Calculated properties

| Crystal | Space group | System | lab value | Method | Remark | Result |
|---|---|---|---|---|---|---|
| cubic zinc telluride | F-43m | - | hole mass 0.68 m_e (zincblende, 300 K) | LAK | - | harmonic mean of the directional hole effective masses 0.235 m_0 |
| wurtzite AlN | P63mc | +3% uniaxial strain along [1-100], other dimensions held | - | r2SCAN+D3(BJ) | - | harmonic mean of the directional hole effective masses 0.681 m_0 |
| Si | C2/m | +3.6% uniaxial strain along [100], other dimensions held | unstrained Si (phase not stated): hole mass 0.16 m_e (smallest effective mass) | GGA-PBEsol | doubtful: the gap is so narrow that the bands may be inverted | harmonic mean of the directional hole effective masses 0.241 m_0 |
| löllingite (iron diarsenide) | - | uniaxially strained by -3% along [100] | - | r²SCAN | doubtful | harmonic mean of the directional hole effective masses 1.707 m_0 |
| rhombohedral NaO2Tl | R-3m | at p = 1.5 GPa | - | LDA | - | harmonic mean of the directional hole effective masses 1.083 m_0 |
| monoclinic O9Pb3SnTi2 | Pm | biaxially strained by -2% in the (001) plane | - | GGA-PBEsol | - | harmonic mean of the directional hole effective masses 0.517 m_0; strain-induced change in total energy 8.844 meV per atom; average in-plane normal stress (+ tensile, − compressive) -5.403 GPa |
| trigonal ordered In0.5Al0.5Sb | P3m1 | - | - | r²SCAN | - | harmonic mean of the directional hole effective masses 0.140 m_0 |
| cristobalite-type boron phosphate | I-4 | - | - | PBEsol+D3 | doubtful | harmonic mean of the directional hole effective masses 2.190 m_0 |
| trigonal GaHSiSr | P3m1 | biaxially strained by +1% in the (0001) plane | - | PBE+D3(BJ) | doubtful: the gap is so narrow that the bands may be inverted | harmonic mean of the directional hole effective masses 0.535 m_0 |
| zinc-blende Si0.5Ge0.5 | F-43m | biaxially strained by -1% in the (001) plane | - | GLLB-SC | - | harmonic mean of the directional hole effective masses 0.171 m_0 |
| tetragonal BeS2Zn | P-4m2 | -3.6% strain along [001], no Poisson relaxation | - | GGA-PBE | - | harmonic mean of the directional hole effective masses 0.444 m_0; strain-induced change in total energy 9.390 meV per atom; uniaxial tensile stress (negative in compression) -4.724 GPa |
| Al3P2As | P3m1 | - | - | r²SCAN | - | harmonic mean of the directional hole effective masses 0.334 m_0 |
| hexagonal ordered W0.5Mo0.5SeTe | P-6m2 | biaxially strained by -0.5% in the (0001) plane | - | LDA | doubtful | harmonic mean of the directional hole effective masses 0.845 m_0 |
| half-Heusler titanium nickel tin | F-43m | - | - | r²SCAN | - | harmonic mean of the directional hole effective masses 0.856 m_0 |
| monoclinic Ga2InO6Sc | Cm | - | - | LDA | doubtful | harmonic mean of the directional hole effective masses 0.990 m_0 |
| tetragonal ordered Sc0.5Al0.5N | P4/mmm | uniaxially strained by -1% along [110] | - | LDA | - | harmonic mean of the directional hole effective masses 0.257 m_0 |
| 3C-silicon carbide | - | uniaxially strained by +2% along [110] | unstrained SiC (3C, F-43m): hole mass 0.45 m_e; unstrained SiC (zinc blende (3C, beta), F-43m): shear modulus 192 GPa (quoted earlier experiment); unstrained SiC (β, cubic, F-43m): Young's modulus 430 GPa | GGA-PBEsol | - | harmonic mean of the directional hole effective masses 0.491 m_0; VRH shear modulus G 184.2 GPa; isotropic Young's modulus in the Voigt–Reuss–Hill (VRH) scheme 427.7 GPa; strain-induced change in total energy 5.535 meV per atom; uniaxial tensile stress (negative in compression) 8.672 GPa |
| B1 strontium telluride | - | biaxially strained by +1.6% in the (001) plane | - | GGA-PBEsol | - | harmonic mean of the directional hole effective masses 0.331 m_0; strain-induced change in total energy 4.956 meV per atom; average in-plane normal stress (+ tensile, − compressive) 1.355 GPa |
| cubic ordered SrSe0.75S0.25 | Pm-3m | - | - | GGA-PBEsol | - | harmonic mean of the directional hole effective masses 0.415 m_0; VRH shear modulus G 30.45 GPa; isotropic Young's modulus in the Voigt–Reuss–Hill (VRH) scheme 75.16 GPa; highest Gamma-point phonon wavenumber of the calculated cell 165.1 cm^-1; mixing enthalpy with respect to Fm-3m SrS and Fm-3m SrSe 10.31 meV per atom; Poisson's ratio (Voigt–Reuss–Hill average) 0.234 |
| rosiaite-type lead metaantimonate | - | - | - | GGA-PBEsol | - | harmonic mean of the directional hole effective masses 0.672 m_0 |
| antifluorite Rb2Se | Fm-3m | -2.25% biaxial strain in the (001) plane | - | LDA | doubtful | harmonic mean of the directional hole effective masses 2.087 m_0 |
| orthorhombic Ag2BaS4Ti | I222 | - | - | r²SCAN | - | harmonic mean of the directional hole effective masses 0.350 m_0 |
| InAl2PAs2 | I-4m2 | - | - | GGA-PBEsol | - | harmonic mean of the directional hole effective masses 0.200 m_0; VRH shear modulus G 35.75 GPa; isotropic Young's modulus in the Voigt–Reuss–Hill (VRH) scheme 91.82 GPa; elastic constant C11 127.6 GPa; elastic constant C12 32.30 GPa |
| CdHgS2 | P-4m2 | - | - | GLLB-SC | - | harmonic mean of the directional hole effective masses 0.233 m_0 |
| Y2O3 | R-3c | +1.5% biaxial strain in the (0001) plane | - | GGA-PBE | doubtful | harmonic mean of the directional hole effective masses 2.294 m_0 |
| cubic ordered HfNiSn0.25Ge0.75 | P-43m | - | - | GGA-PBEsol | - | harmonic mean of the directional hole effective masses 0.527 m_0; VRH shear modulus G 88.56 GPa; isotropic Young's modulus in the Voigt–Reuss–Hill (VRH) scheme 222.8 GPa; highest Gamma-point phonon wavenumber of the calculated cell 265.8 cm^-1; mixing enthalpy with respect to F-43m HfNiSn and F-43m HfNiGe 20.61 meV per atom; Poisson's ratio (Voigt–Reuss–Hill average) 0.258 |
| tetragonal ordered Mg0.5Hg0.5S | P-4m2 | biaxially strained by -1% in the (001) plane | - | GGA-PBEsol | - | harmonic mean of the directional hole effective masses 0.336 m_0; VRH shear modulus G 16.13 GPa; isotropic Young's modulus in the Voigt–Reuss–Hill (VRH) scheme 44.41 GPa; elastic constant C11 89.47 GPa; elastic constant C12 39.44 GPa |
| rhombohedral BiNaSe2 | R-3m | - | - | PW91 | doubtful | harmonic mean of the directional hole effective masses 0.698 m_0 |
| tetragonal HfS4Si | I4_1/amd | - | - | BLYP | - | harmonic mean of the directional hole effective masses 1.010 m_0 |
| hexagonal La2O2S | P-3m1 | at 16 GPa | - | LDA | - | harmonic mean of the directional hole effective masses 1.512 m_0 |
| monoclinic ordered PbS0.5Se0.5 | C2/m | - | - | revPBE | doubtful | harmonic mean of the directional hole effective masses 0.164 m_0 |
| c-boron arsenide | - | - | - | revPBE | - | harmonic mean of the directional hole effective masses 0.233 m_0 |